First-principles data

Calculations on tetragonal Ge4 Mo1 Ta1 V4 Zr2 in I4mm (on the lattice of Zr2Ti4TaMoGe4) with DFT (PBEsol) yield a DOS near EF (about ±0.4 eV) of 0.612 states/eV per atom, a GH of 58.20 GPa, a VRH-averaged elastic modulus E of 153.1 GPa, a C11 of 313.2 GPa, a C12 of 27.19 GPa and a C13 of 74.72 GPa. With PBEsol+D3(BJ), we obtain for a sheet of GaTeSiAs (two layers, parallel, Te over Si) (remark: doubtful) an ionization potential (IP) of 5.14 eV. With r²SCAN+rVV10, we obtain for monoclinic C14H14MnN2O5S2 in C2/c a Pugh's ductility index (B/G) of 2.48, a speed of sound (longitudinal) of 3.98 km s⁻¹, a transverse wave speed cT of 2.04 km s⁻¹, a mean acoustic wave velocity of 2.29 km s⁻¹, a Debye temperature of 316 K and a κL,min of 0.97 W/m·K. With r2SCAN meta-GGA, we obtain for hexagonal Ge6 Mn6 Zn1 in P6/mmm an electric field gradient Vzz at Mn of -6.11 ×10²¹ V/m², a (Vxx − Vyy)/Vzz at the Mn site of 0.33, a magnitude of e²qQ/h at the Mn site of 48.7 MHz, a highest Mn NQR frequency of 14.3 MHz, an electric field gradient Vzz at Zn of -4.45 ×10²¹ V/m² and a (Vxx − Vyy)/Vzz at the Zn site of 0.00. Calculations on monoclinic K2 S1 Se1 Tl1 in P2_1/m with r²SCAN+rVV10 yield a Se 4p-band center vs. EF (occupied states) of -2.47 eV, a n(S 3p) per atom summed over filled states of 5.1 and a S 3p-band center vs. EF (occupied states) of -2.03 eV. With r²SCAN+rVV10, we obtain for tetragonal CsAuBr3 perovskite in I4/mmm a mean Bader charge on cesium atoms of 0.87 e, a mean Bader charge on gold atoms of 0.38 e and a mean Bader charge on bromine atoms of -0.42 e. Calculations on monoclinic Bi1 Rb2 Tl1 in P2_1/m (at 300 K) with r²SCAN+rVV10 yield a median group velocity of heat-carrying phonons along the direction of lowest thermal conductivity of 0.76 km s⁻¹ and a τ_median of heat carriers along the axis of smallest κ of 16 ps. With r²SCAN+rVV10, we obtain for triclinic C10H13NO4 in P-1 an energy above hull (E_hull) of 155 meV atom⁻¹, an atomization energy per atom of 4.80 eV atom⁻¹ and a density ρ of 1.50 g cm⁻³. Calculations on cubic Bi3 Na1 O12 Ra4 in Im-3m with r²SCAN shifted to the HSE06 gap yield an absorption coefficient at 589 nm from direct transitions of 0.014 per μm and an ideal solar conversion efficiency of a 0.5 micron thick PV cell without phonon-assisted absorption of 13.0 %. With r²SCAN+U shifted to the HSE06 gap, we obtain for rhombohedral LaCr3(BO3)4 (lanthanum chromium borate) in R32 an ordinary-ray index of refraction at a wavelength of 589 nm of 1.95 and a refractive index at 589 nm for light polarized along c of 1.87. Calculations on Zn4TeS3 in Pm with HSE06 hybrid DFT (remark: doubtful: the cells may differ in a second way, such as a distortion that only some of them made, so their differences needn't come from the stated change) yield a calculated band gap Eg of 2.04 eV. With r2SCAN meta-GGA, we obtain for cubic Al2 N1 Zr3 in P4_132 an unscreened plasma frequency of 2.04 eV, a root-mean-square Fermi velocity of 2.40 ×10⁵ m/s, a resistivity–mean free path product (ρλ) of 32.2 ×10⁻¹⁶ Ω m² and a transport spin polarization of 25 %. Calculations on Ba2YTaO6 in I4/m with HSE06 hybrid DFT yield a calculated Eg^dir of 5.121 eV. Experiment gives Ba2YTaO6 (Fm-3m) a band gap of 4.6 eV (powder, diffuse reflectance). Calculations on triclinic Al1 Ga1 Nb2 O8 in P-1 with MACE-MPA-0 (machine-learned potential) yield a θD from elastic constants of 542.0 K. Calculations on rhombohedral Eu1 F6 Na3 in R-3 with r2SCAN meta-GGA yield a minimum Na–F interatomic distance of 2.22 Å and a minimum Eu–F interatomic distance of 2.24 Å. With HSE06 hybrid DFT, we obtain for triclinic As1 Cl1 F3 K1 in P-1 a calculated band gap Eg of 5.77 eV. Calculations on N on S's site in RbAg3S2 in C2/m (site 4i at 0.48 0 0.77) with r²SCAN with HSE06 band edges yield a ZPL position for hole capture by a center of charge -1 of 0.97 eV, a relaxation energy E_rel (hole capture, initial charge -1) of 0.51 eV, a mean phonon energy of the q → q + 1 hole-capture transition with q = -1 of 15 meV, a Huang–Rhys factor (lower bound) for hole capture in the -1 charge state of 33.6, a classical activation energy for non-radiative capture of a hole by the defect with charge -1 of 0.10 eV and an emission maximum assuming radiative hole capture by a center of charge -1 of 0.46 eV. Calculations on orthorhombic Ni1 Se1 Te1 in Pmn2_1 with r2SCAN meta-GGA yield a ρλ along the worst axis of 449 ×10⁻¹⁶ Ω m². Calculations on tetragonal As1 Ca1 Zr1 in I4/mmm with r2SCAN meta-GGA yield a ρλ along the worst axis of 63.3 ×10⁻¹⁶ Ω m². Calculations on monoclinic C3 Mo1 Sc2 W1 in Cm with r2SCAN meta-GGA yield a shear elastic modulus of 124 GPa, a Young's modulus of elasticity of 299 GPa, a lateral contraction ratio ν of 0.21, a density ρ of 7.42 g cm⁻³, a bulk modulus under hydrostatic loading of 158 GPa and an AU of 0.61. Calculations on tetragonal ordered Hf0.2Ti0.8Zn in P4/mmm with r2SCAN meta-GGA yield an unscreened plasma frequency of 1.61 eV, a root-mean-square Fermi velocity of 2.56 ×10⁵ m/s, a resistivity–mean free path product (ρλ) of 51.6 ×10⁻¹⁶ Ω m², a lowest free-carrier plasma energy of 1.53 eV, a largest principal value of ωp of 1.65 eV and a product of bulk resistivity and mean free path (ρ0λ) along the optimal axis of 50.0 ×10⁻¹⁶ Ω m². Calculations on tetragonal Fe5 Ni1 Si2 in P-4m2 with r2SCAN meta-GGA yield a σ_abs/V for a small spherical nanoparticle in water at λ = 400–700 nm of 16 μm²/μm³ and a σ_abs/V for a small spherical nanoparticle in water at λ = 700–1350 nm of 6.5 μm²/μm³. With r²SCAN+U+rVV10, we obtain for monoclinic Cl6 K1 Mn1 Rb2 in P2_1/c a mean Bader charge on rubidium atoms of 0.87 e, a mean Bader charge on potassium atoms of 0.85 e, a mean Bader charge on manganese atoms of 1.64 e and a mean Bader charge on chlorine atoms of -0.71 e. With r2SCAN meta-GGA, we obtain for monoclinic Mg3 Rh2 Sr2 in C2/m an interband ε2 at 3 eV of 6.9 and an interband ε2 at 5 eV of 3.1. Calculations on monoclinic Cd1 Co1 F6 Li1 in C2/c with r²SCAN+U yield a n(Cd 4d) per atom summed over filled states of 10, an occupied Cd 4d band center relative to the valence band maximum of -4.93 eV, a n(Co 3d) per atom summed over filled states of 6.6, an occupied Co 3d band center relative to the valence band maximum of -4.41 eV, a n(F 2p) per atom summed over filled states of 5.7 and an occupied F 2p band center relative to the valence band maximum of -2.24 eV. With r²SCAN with HSE06 band edges, we obtain for interstitial phosphorus (P_i) in hexagonal Ag1 P1 Sr1 in P6_3/mmc (in the growth that favours it most) (remark: further charges may be stable) a ΔHf (EF = E_VBM + Eg/2) of 1.06 eV. Calculations on orthorhombic Mo2BC (molybdenum boron carbide) in Cmcm with r2SCAN meta-GGA yield a phonon cutoff frequency of 779 1/cm, a first moment of the normalized phonon density of states of 390 1/cm, a Debye temp. (from avg. phonon frequency) of 748 K, a largest phonon DOS gap of 56 1/cm, a vibrational zero-point energy of 72.5 meV atom⁻¹ and a constant-volume specific heat (Cv, 298 K) of 0.339 J/(g K). As measured, it has a Debye temperature of 529 K (orthorhombic, polycrystal, calorimetric, computed per mole of Mo atoms, not per all atoms). Calculations on the (102) facet of orthorhombic N5 Ta1 Ti3 Y1 in Pmmn with DFT (PBEsol) yield a vacuum work function of 2.95 eV. With r2SCAN meta-GGA, we obtain for the a-Zr0.7La0.3O1.85–InAlAs2 interface (remark: a learned potential made the glass; this method failed its lab check) a density of the dielectric of 5.411 g cm⁻³ and a high-frequency dielectric constant of the insulator of 4.270. Calculations on Ti2CuAl3 in P-6m2 with HSE06 hybrid DFT yield a DOS near EF (about ±0.4 eV) of 0.269 states/eV per atom. With SevenNet-l3i5 (machine-learned potential), we obtain for tetragonal Co1 Ge1 Rh2 in I4/mmm a mean atomic volume of 13.5 Å³ per atom. With r2SCAN meta-GGA, we obtain for the (Al_Zn + Zn_Al) defect complex in tetragonal Al1 Pd1 Rh1 Zn1 in P4mm (charge: 0) a defect formation energy E_form of a closely spaced antisite pair of 0.14 eV.